First-principles data

Crystal & Symmetry & Case & Theory & Remark & Result & expt. \\
\hline
orthorhombic KMnBr$_{3}$ & Pnma & - & r2SCAN+U+rVV10 & - & net magnetic moment μ 0.00 Bohr magnetons per atom & - \\
Cr1 F1 La1 O4 & C2/m, No. 12 & - & r2SCAN shifted to the HSE06 gap & - & lowest photon energy with direct absorption coefficient α$_{dir}$ ≥ 1 μm⁻¹ 4.16 eV; calculated offset of the absorption onset above the band gap 0.21 eV; lowest photon energy with direct absorption coefficient α$_{dir}$ ≥ 10 μm⁻¹ 4.32 eV; direct-transition absorption coefficient α(589 nm) 0.00 per μm; limiting efficiency of a 0.5-micrometre-thick solar cell based on the direct absorption spectrum 0.0 % & - \\
trigonal SbB$_{2}$O$_{4}$F & P3$_{2}$ & 600 K & DFT-r2SCAN & - & ω at 50% κ$_{ph}$ accumulation (100 nm grains) 63 1/cm; ω at 90% κ$_{ph}$ accumulation (100 nm grains) 595 1/cm & - \\
hexagonal Y$_{3}$CoGaS$_{7}$ & P6$_{3}$ & nonmagnetic calculation & DFT-PBEsol & - & average volume per atom 19.2 Å^3/atom & - \\
monoclinic Ca$_{2}$Ta$_{2}$O$_{7}$ & C2/m & 300 K & DFT-r2SCAN & - & third-order anharmonic force in classically sampled thermal configurations as a percent of the harmonic force 15; percent 4-phonon contribution to τ⁻¹ of heat-carrying phonons 11; percentage contribution of tunneling to thermal conductivity 6 & - \\
tetragonal Mg$_{3}$Ir$_{4}$Si & I4/mmm & - & DFT-r2SCAN & - & mean Bader charge on magnesium atoms 1.62 e; mean Bader charge on iridium atoms -1.48 e; mean Bader charge on silicon atoms 1.04 e & - \\
AuZn5 & Cm & - & DFT-r2SCAN & - & unscreened plasma energy of the conduction electrons 7.67 eV; smallest principal value of unscreened ħω_p 7.34 eV; lowest volume plasmon energy E$_{p}$ 12.44 eV; plasmonic FOM (−Re ε/Im ε) at 633 nm 0.40; opaque-surface solar absorptance α$_{sol}$ 25 %; visible light transmittance of a 10 nm film 10 % & - \\
hexagonal close-packed Ti & - & (10-10) plane strained biaxially by +0.5% & GFN1-xTB (tight binding) & - & average volume per atom 18.4 Å^3/atom & unstrained Ti (P63/mmc): volume = 17.66 Å³/atom (diffraction) \\
non-crystalline germanium-oxygen (33.3 at.% Ge and 66.7 at.% O) & - & substitutional Si on the Ge site, avg. over sites & DFT-HSE06 & this method failed its lab check; a learned potential made the glass; the carrier often lies away from the defect & transition level ε(+1/0) measured from the VBM 0.45 eV; transition level ε(+1/0) measured down from the CBM 4.77 eV & - \\
orthorhombic BaLaAgS$_{3}$ & Cmcm & - & r2SCAN+rVV10 & - & B/G ratio 2.32; longitudinal wave speed c$_{L}$ 3.97 km/s; shear wave velocity 2.08 km/s; average sound velocity 2.33 km/s; T$_{Debye}$ 234 K; theoretical minimum κ$_{L}$ 0.52 W m⁻¹ K⁻¹ & - \\
tetragonal LiCd$_{2}$GaS$_{4}$ & I-42m & (001) plane strained biaxially by +1.5% & PET-OMat-S (machine-learned potential) & - & lowest zone-center optical phonon frequency (negative if imaginary) 64.13 1/cm & - \\
Fm-3m SrTe(100)/Pm-3m BaZrO$_{3}$(100) interface & - & - & r2SCAN+rVV10 & - & work of separation 0.640 J/m2; shortest film–substrate distance 2.64 Å; potential step due to the interface dipole 0.995 eV & - \\
non-crystalline hafnium aluminum oxynitride (Hf$_{0.9}$Al$_{0.1}$O$_{0.78}$N$_{0.78}$) & - & - & r2SCAN+rVV10 & a learned potential made the glass & harmonic phonon specific heat at 100 K 0.110 kJ/(kg K); harmonic phonon specific heat at 150 K 0.160 kJ/(kg K); harmonic phonon specific heat at 200 K 0.201 kJ/(kg K); harmonic phonon specific heat at 250 K 0.232 kJ/(kg K); harmonic phonon specific heat at 300 K 0.255 kJ/(kg K); harmonic phonon specific heat at 400 K 0.285 kJ/(kg K) & - \\
tetragonal Cs$_{2}$HgF$_{4}$ & I4/mmm & neutral Hg monovacancy, at the Hg-rich extreme & DFT-r2SCAN & - & defect formation energy 4.11 eV & - \\
hydrogenated amorphous silicon, with 10% H & - & substitutional Al on the Si site, avg. over sites & DFT-r2SCAN & the same calculation in HSE06 failed its lab check in oxides; a learned potential made the glass & transition level ε(0/-1) measured from the VBM 0.32 eV & - \\
orthorhombic Cs$_{2}$RbPbBr$_{5}$ & Immm & - & r2SCAN shifted to the HSE06 gap + spin-orbit coupling & - & lowest photon energy with direct absorption coefficient α$_{dir}$ ≥ 1 μm⁻¹ 2.83 eV; calculated offset of the absorption onset above the band gap 0.10 eV; lowest photon energy with direct absorption coefficient α$_{dir}$ ≥ 10 μm⁻¹ 2.83 eV; direct-transition absorption coefficient α(589 nm) 0.00 per μm; limiting efficiency of a 0.5-micrometre-thick solar cell based on the direct absorption spectrum 6.1 % & - \\
rhombohedral LaLu$_{4}$AgS$_{8}$ & R3m & - & DFT-PBEsol & - & bulk modulus B$_{0}$ 66 GPa & - \\
non-crystalline gallium-oxygen (40 at.% Ga and 60 at.% O) & - & substitutional F on the O site, avg. over sites & DFT-HSE06 & this method failed its lab check; a learned potential made the glass; often metastable & transition level ε(+1/-1) measured from the VBM 4.06 eV; transition level ε(+1/-1) measured down from the CBM -0.28 eV & - \\
Sr2MgReN4 & P21/m & - & DFT-r2SCAN & - & number of electrons in occupied 5d states per Re atom 4.5; DOS-weighted average of E − E$_{F}$ over occupied Re 5d states -6.55 eV; number of electrons in occupied 2p states per N atom 4.5; DOS-weighted average of E − E$_{F}$ over occupied N 2p states -4.97 eV & - \\
rhombohedral Li$_{8}$TaNb$_{7}$O$_{24}$ & R3 & substitutional N on the O site, 9b site (0.15, 0.67, 0.72) & r2SCAN with HSE06 band edges & - & transition level ε(+3/+2) measured from the VBM 1.89 eV; transition level ε(+3/+2) measured down from the CBM 3.15 eV & - \\
NaNbO3/YSc0.25In0.75O3 on NaNbO3(001) & - & - & a dielectric-dependent hybrid + spin-orbit coupling & - & valence-band offset (first layer minus the second layer) -0.442 eV; calculated E$_{g}$(first layer) 3.531 eV; calculated E$_{g}$(second layer) 5.511 eV & - \\
tetragonal Y$_{2}$Pt$_{4}$CuAl$_{3}$ & P-4m2 & - & DFT-r2SCAN & - & ε$_{1}$ at 633 nm -8.1; imaginary part of the dielectric function at 633 nm 15 & - \\
interfacial Pt_Ti in TiN(001)/Si(001) & - & 1.35×10¹⁴ cm⁻² & DFT-r2SCAN & the contact is strongly strained; an idealized interface; this method failed its lab check & E$_{seg}$ (relative to bulk TiN) -4.39 eV & - \\
orthorhombic Y$_{4}$SiGeTe$_{2}$ & Imma & ordered, space group Imma, 46% unlike pairs & DFT-PBEsol & - & E$_{f}$ -1.20 eV atom⁻¹ & - \\